Simulation summary

RhPd4Zn5 (P4/mmm); DFT-r2SCAN; volume per atom: 13.8 A^3/atom
cubic spinel CdIn2O4; PBEsol+D3(BJ); volume per atom: 13.7 A^3/atom [experiment: volume = 13.75 Å³/atom (diffraction)]